r2SCAN+rVV10 predicts that Sc3B4 [R-3m] has a cell volume per atom of 12.1 Å^3/atom.
r2SCAN+rVV10 predicts that PbSe2 [I4/mcm] has a cell volume per atom of 26.8 Å^3/atom.
WC gives Li2PdIn [F-43m] a cell volume per atom of 15.8 Å^3/atom.
MS-PBEl predicts that AlO [Immm] has a cell volume per atom of 12.8 Å^3/atom.
r²SCAN predicts that CeB2C2 [P4/mbm] has a cell volume per atom of 11.1 Å^3/atom. Experimentally, it has a volume of 11.22 Å³/atom (diffraction).
r²SCAN predicts that AuCuO2 [P63/mmc] has a cell volume per atom of 11.7 Å^3/atom.
r²SCAN predicts that Sc2CoRu [P4/mmm] has a cell volume per atom of 16.0 Å^3/atom.
r²SCAN predicts that RhRuTa2 [C2/m] has a cell volume per atom of 15.8 Å^3/atom.